Simulation summary

Compound & Space group & Method & Remark & Bulk modulus [GPa] & observed \\
\hline
Ta$_{2}$Mn$_{4}$GeSi & P4/mmm & DFT-HSE06 & doubtful: it relaxed to a cell whose proportions differ from the given one's by over 8% & 110 & - \\
MgHfCoRh & F$\bar{4}$3m & DFT-r2SCAN & - & 138 & - \\
Nb$_{6}$PtAu & Pm$\bar{3}$ & DFT-r2SCAN & - & 205 & - \\
Hf$_{3}$Sc$_{3}$Ru$_{4}$Ni$_{2}$ & I4/mmm & DFT-PBEsol & - & 169 & - \\
Ir8Cu & I4/mmm & DFT-r2SCAN & - & 342 & - \\
Cs$_{2}$(N$_{3}$)I & P4/mbm & r2SCAN+rVV10 & - & 18 & - \\
eitelite Na$_{2}$Mg(CO$_{3}$)$_{2}$ & - & rev-vdW-DF2, Reuss's bound, as under hydrostatic pressure & - & 69 & bulk modulus 71.1 GPa (single crystal, synchrotron single-crystal XRD in a diamond-anvil cell to 13.7 GPa) \\
Al$_{23}$VTe$_{12}$S$_{24}$ & P1 & DFT-r2SCAN & - & 30 & - \\
YBiCu2Te4 & P2/m & MACE-MPA-0+D3(BJ) (machine-learned potential) & - & 44 & - \\
Mg3Be4As4Se & R-3m & r2SCAN+rVV10 & - & 80 & - \\
Co$_{2}$ZrIn & Fm$\bar{3}$m & DFT-r2SCAN & - & 136 & - \\
HfZrO$_{4}$ & P2$_{1}$/c & DFT-r2SCAN & - & 220 & - \\